Pb2FeVO6 [I4mm]; r2SCAN+U; density: 7.78 g/cm³
SrCaMg2Al2 [Imm2]; r2SCAN; calculated band gap: 0.00 eV
Dion–Jacobson RbLaNb<sub>2</sub>O<sub>7</sub> [P4/mmm, No. 123]; r2SCAN; density: 5.15 g/cm³; energy above competing phases: 20 meV/atom; cohesive energy: 6.49 eV/atom
LiAuSe [Cmcm]; HSE06, of the electrons alone, at long wavelengths; birefringence: 0.706; refractive index: 2.350
MAX-phase Ti<sub>2</sub>AlN, -0.5% biaxial strain parallel to (0001); PBEsol; volume: 12.8 Å³ per atom
Nb<sub>3</sub>CN<sub>2</sub> [P6<sub>3</sub>/mcm, No. 193]; r2SCAN; volume: 10.8 Å³ per atom
Ca<sub>2</sub>As [I4/mmm, No. 139]; r2SCAN; density: 3.14 g/cm³; energy above competing phases: 46 meV/atom; cohesive energy: 3.47 eV/atom
Ta<sub>3</sub>Co<sub>5</sub>B<sub>2</sub> [P4/mbm, No. 127]; r2SCAN; largest atomic moment: 1.20 μB; size of the spin polarisation at Fermi level: 95 %
Ca<sub>2</sub>Ti<sub>2</sub>O<sub>5</sub>Cl<sub>2</sub> [I4/mmm, No. 139]; HSE06; calculated least direct gap: 4.33 eV
NiAs-type scandium monotelluride [P6<sub>3</sub>/mmc, No. 194], under uniaxial strain of -1.2% in the [0001] direction; PBEsol; resistivity times mean free path, ρλ (in the basal plane): 23.26 10⁻¹⁶ Ω m²; resistivity times mean free path, ρλ (along c): 12.34 10⁻¹⁶ Ω m²; energy relative to the unstrained cell: 0.627 meV/atom; uniaxial stress, positive in tension: -0.634 GPa
Rb<sub>2</sub>Po<sub>2</sub>O<sub>5</sub> [P2<sub>1</sub>/c, No. 14]; r2SCAN; density: 6.46 g/cm³; energy above competing phases: -18 meV/atom; cohesive energy: 3.57 eV/atom
Rb<sub>2</sub>OTe [P31m, No. 157]; r2SCAN; magnetic moment: 0.00 μB per atom
Li2TcO3 [C2/c], double counting: following, kelvin: 600; PBEsol+DMFT at 600 K, paramagnetic; paramagnet's gap by DMFT: 1.2 eV; paramagnet's largest lasting local moment along one axis by DMFT: 2.6 μB; largest instantaneous local moment along one axis by DMFT: 2.82 μB
WZ gallium arsenide; r2SCAN+rVV10; density: 5.34 g/cm³; energy above competing phases: 12 meV/atom; cohesive energy: 3.48 eV/atom; vs lab value: GaAs (F-43m): density = 5.32 g/cm³ (semi-insulating); GaAs (zincblende, F-43m): cohesive energy = 155 kcal/mol
ordered AlSb<sub>0.25</sub>As<sub>0.75</sub> [P-43m, No. 215]; TPSS; electron effective mass: 0.17 electron masses
Cu<sub>2</sub>Al<sub>3</sub> [P-3m1, No. 164]; rVV10; density of states within about 0.2 eV of the Fermi level: 0.285 states/eV per atom
YbNi<sub>4</sub>As<sub>2</sub> [P4<sub>2</sub>/mnm, No. 136], H at an interstitial site; r2SCAN; binding energy of one added H atom: 0.03 eV; volume that one added H atom takes up: 4.0 Å³; change of the cell's net moment with one H atom added: 0.00 μB
Cu3Au-type VPt<sub>3</sub>; PBE; shear modulus: 108.7 GPa; Young's modulus: 283 GPa
Sb2SeTe2 [R3m], sheet, 3 layers; PBE+D3(BJ); cleavage energy: 0.52 J/m²
rock salt tin(II) telluride [Fm-3m, No. 225]; PBEsol; shear modulus (Hill average): 30.54 GPa; Young's modulus (Hill average): 75.58 GPa; elastic constant C11: 137.4 GPa; elastic constant C12: 3.20 GPa; elastic constant C44: 16.90 GPa; Poisson's ratio (Hill average): 0.237; vs lab value: shear modulus = 20.8 GPa (isotropic average of measured elastic constants), Young's modulus = 51.2 GPa (ultrasonic pulse echo), C11 = 112.5 GPa (298 K), C12 = 7.5 GPa (298 K), C44 = 11.72 GPa (298 K), Poisson's ratio = 0.267 (isotropic average of measured elastic constants)
W<sub>2</sub>Si<sub>2</sub>N<sub>5</sub> [P3m1, No. 156]; PBE; volume: 11.1 Å³ per atom
PbSnSeS [Pmc21]; r2SCAN+rVV10; formation energy: -0.57 eV per atom
Rb2CdO2 [Pbcn]; r2SCAN; volume: 21.2 Å³ per atom
Y<sub>2</sub>C<sub>2</sub>HCl [C2/m, No. 12]; r2SCAN+rVV10; density: 4.05 g/cm³; cohesive energy: 5.71 eV/atom; states at Fermi level: 0.188 per eV per atom
ordered W<sub>0.5</sub>Mo<sub>0.5</sub>S<sub>1.75</sub>Se<sub>0.25</sub> [Pm, No. 6], neutral antisite S on the Mo sublattice (next to 6 S), 24-site supercell, all Δμ = 0 relative to the elemental phases; rev-vdW-DF2; formation energy: 5.78 eV
2H beta-gallium selenide; HSE06+D3; magnetic moment: 0.00 μB per atom
PBr<sub>3</sub>Cl<sub>14</sub> [R3, No. 146]; r2SCAN+D4; density: 2.50 g/cm³
TiNbAl<sub>2</sub> [P4/mmm, No. 123]; r2SCAN; root-mean-square Fermi velocity: 5.65 10⁵ m/s
Cs<sub>2</sub>AgFeF<sub>6</sub> [P4/mmm, No. 123]; r2SCAN+U; density: 5.04 g/cm³; energy above competing phases: 32 meV/atom
KPtBi [P6<sub>3</sub>/mmc, No. 194], non-spin-polarized; HSE06; volume: 32.8 Å³ per atom
SrBi<sub>3</sub> [Pm-3m, No. 221]; r2SCAN; width of the hyperbolic range of photon energy: 0.00 eV; chroma C*: 2; lightness L*: 89; redness a*: 2; yellowness b*: 1; least plasma energy over polarisations: 6.56 eV
hexagonal close-packed rhenium, +1.2% biaxial strain parallel to (0001); PBEsol; density of states within about 0.2 eV of the Fermi level: 0.849 states/eV per atom; Drude plasma energy (mean over directions): 7.484 eV; Drude plasma energy (in the basal plane): 6.897 eV; Drude plasma energy (along c): 8.538 eV; resistivity times mean free path, ρλ (mean over directions): 5.780 10⁻¹⁶ Ω m²; resistivity times mean free path, ρλ (in the basal plane): 6.683 10⁻¹⁶ Ω m²